LaAl2Ge2 (P-3m1, 5 atoms per cell, diffraction) by measurement -> conventional cell volume 112.1 Å³, or 22.43 Å³ per atom
YCoC2 (Amm2, Z = 2) by measurement -> conventional cell volume 96.48 Å³, or 12.06 Å³ per atom
KInSe2O6 (Pnma, 40 atoms per cell, 200 K, diffraction) by measurement -> conventional cell volume 609 Å³, or 15.22 Å³ per atom
TaCl3 (Fd-3m, 192 atoms per cell, diffraction) by measurement -> conventional cell volume 7904 Å³, or 41.17 Å³ per atom
ZrBeSi (filled NiAs type, P63/mmc, Z = 2, X-ray diffraction) by measurement -> conventional cell volume 85.71 Å³, or 14.28 Å³ per atom
C2H5N9Te (P21/c, 68 atoms per cell, 200 K, diffraction) by measurement -> conventional cell volume 843.9 Å³, or 12.41 Å³ per atom
InAs (F-43m, 8 atoms per cell, 300 K) by measurement -> conventional cell volume 222.5 Å³, or 27.82 Å³ per atom
Mg2Co12P7 (P-6, 21 atoms per cell, X-ray diffraction) by measurement -> conventional cell volume 246.5 Å³, or 11.74 Å³ per atom
ThN (Fm-3m, 8 atoms per cell) by measurement -> conventional cell volume 137.4 Å³, or 17.17 Å³ per atom
Pr7Al7Co6 (P4/mbm, Z = 2, diffraction) by measurement -> conventional cell volume 803.5 Å³, or 20.09 Å³ per atom
LiH6C4O6Cl (P-1, Z = 2, 110 K, diffraction) by measurement -> conventional cell volume 370.6 Å³, or 10.29 Å³ per atom
NdFeSi (PbFCl type, P4/nmm, 6 atoms per cell) by measurement -> conventional cell volume 113.5 Å³, or 18.91 Å³ per atom
Mg3Pr (Fm-3m, Z = 4) by measurement -> conventional cell volume 401.9 Å³, or 25.12 Å³ per atom
LaNiBN (P4/nmm, 8 atoms per cell, diffraction) by measurement -> conventional cell volume 106.3 Å³, or 13.29 Å³ per atom
NiH8C4O8 (C2/c, Z = 4, 298 K, diffraction) by measurement -> conventional cell volume 780.7 Å³, or 9.29 Å³ per atom
H4C6BrNO2 (P21/c, Z = 4, 120 K, diffraction) by measurement -> conventional cell volume 650.8 Å³, or 11.62 Å³ per atom
U3Ni2O9F16 (P63/mmc, 60 atoms per cell, 193 K, diffraction) by measurement -> conventional cell volume 915 Å³, or 15.25 Å³ per atom
MgF2 (P42/mnm, 6 atoms per cell) by measurement -> conventional cell volume 65.2 Å³, or 10.87 Å³ per atom
Nd5Sb3 (D8_8, P63/mcm, 16 atoms per cell) by measurement -> conventional cell volume 471.7 Å³, or 29.48 Å³ per atom
TaSnS2 (P63/mmc, 8 atoms per cell, powder X-ray diffraction) by measurement -> conventional cell volume 165.1 Å³, or 20.64 Å³ per atom
UMoC2 (Pnma, 16 atoms per cell) by measurement -> conventional cell volume 200.7 Å³, or 12.54 Å³ per atom
CsFe(MoO4)2 (P-3m1, 12 atoms per cell, single crystal, single-crystal X-ray diffraction) by measurement -> conventional cell volume 218 Å³, or 18.17 Å³ per atom
Mn3ZnC (Pm-3m, 5 atoms per cell, powder) by measurement -> conventional cell volume 60.7 Å³, or 12.14 Å³ per atom
Fe2Ta (P63/mmc, 12 atoms per cell) by measurement -> conventional cell volume 159.2 Å³, or 13.26 Å³ per atom